First-principles data

According to r²SCAN, CuNi2TeO6 (space group P-1) has a net moment of 0.00 μB/atom.

According to HSE06, Cu2SiTe2S (space group Cc) has a theoretical band gap of 0.74 eV.

At the PBEsol level, ReP2 (space group P63/mmc) shows a theoretical band gap of 0.00 eV.

According to r²SCAN, RbLi2AlF6 (space group R-3) has a net moment of 0.00 μB/atom.

According to PBEsol, ordered Ga0.8Al0.2Sb (11-20) (space group R3m) (slab thickness = 4.3 Å) has a surface ionization energy of 4.88 eV.

According to a learned potential, at 300 K with vibrations, on a structure that the potential relaxed and DFT didn't, SnTa2O6 (space group C2/c) has a volume at 300 K with vibrations by a learned potential of 12.86 Å³ per atom. Measurements on SnTa2O6 (Cc) find a volume of 12.85 Å³/atom (diffraction).

According to HSE06 with spin-orbit coupling, RbAuPo (space group P63/mmc) has a band gap by HSE06 with spin-orbit coupling of 0.71 eV.

According to HSE06, KLi2LaF6 (space group Fm-3m) has a theoretical band gap of 8.27 eV.

According to r2SCAN+rVV10, ordered WTe1.5S0.5 (space group Cm) has a density of 8.96 g/cm³, an energy above competing phases of 44 meV/atom and a cohesive energy of 4.83 eV/atom.

At the LDA+SOC level, Heusler ZrCu2Al (space group Fm-3m) shows a theoretical band gap of 0.00 eV.

At the HSE06 level, LiLuTi2O6 (space group R3) (remark: without LO-TO splitting) shows a top optical phonon of 735 cm-1.

At the GW (G0W0@PBE) level, Mg3ZnO4 (space group P4/mmm) (-4.5% uniaxial strain along [001]) shows a theoretical band gap of 5.38 eV.